r2SCAN+rVV10 predicts that TaNi₂TeSe (space group Pnma, orthorhombic) has a formation energy of -0.51 eV per atom.
r2SCAN meta-GGA gives La₆Ir₃Te (space group P2₁/m, monoclinic) a formation energy of -0.97 eV per atom.
HSE06 hybrid DFT predicts that Sr₃Ga₂P₄ (space group C2/c, monoclinic) has a formation energy of -0.99 eV per atom.
rev-vdW-DF2 predicts that Sr₂Mo₄Si₃GeC₂ (space group I4mm, tetragonal) (remark: doubtful: it includes the strain energy of another functional's geometry) has a formation energy of -0.25 eV per atom.
PET-OMat-S (machine-learned potential) predicts that MnRh2S4 (space group Fd-3m) has a formation energy of -0.53 eV per atom.
r2SCAN meta-GGA predicts that MgTiCu2 (space group Fm-3m) has a formation energy of -0.08 eV per atom.
PET-OMat-S (machine-learned potential) predicts that BaZn₄GeSi₂ (space group P4/mmm, tetragonal) has a formation energy of -0.18 eV per atom.
PET-OMAD-S (machine-learned potential) gives BaMg3Se4 (space group Pm-3m) a formation energy of -1.18 eV per atom.
r2SCAN meta-GGA predicts that SrCaYRuO₆ (space group Pc, monoclinic) has a formation energy of -2.72 eV per atom.
r2SCAN meta-GGA gives Sr2AuO3 (space group Immm) a formation energy of -2.08 eV per atom.
r2SCAN meta-GGA predicts that Ti₅Rh₆Al (space group Immm, orthorhombic) has a formation energy of -0.89 eV per atom.
r2SCAN meta-GGA gives KTlBi (space group C2/m, monoclinic) a formation energy of -0.34 eV per atom.
r2SCAN meta-GGA gives Sc₂PdGe₃ (space group Cm, monoclinic) a formation energy of -0.68 eV per atom.
r2SCAN meta-GGA gives Ir₅ZnAl₄ (space group P4/mmm, tetragonal) a formation energy of -0.92 eV per atom.
HSE06 hybrid DFT predicts that IrCo2Ni (space group P-6m2) (remark: doubtful: it includes the strain energy of another functional's geometry) has a formation energy of -0.05 eV per atom.
revTPSS predicts that Ti₅Ge₃ (space group P6₃/mcm, hexagonal) has a formation energy of -0.82 eV per atom. Experimentally, it has a formation enthalpy of -558 kJ/mol, or -0.723 eV per atom (by the third law with an estimated entropy, at 298 K, by Knudsen effusion mass spectrometry).